First-principles data

1. B2 GaRh: HSE06 hybrid DFT energy of formation -0.93 eV/atom; vs measured: formation enthalpy -146 kJ/mol (by direct synthesis calorimetry)
2. TiFe₃Bi₃BaO₁₂ (R3), absolute temperature 300 K: r2SCAN+U frequency below which heat is carried (50%) 39 cm-1, frequency below which heat is carried (90%) 165 cm-1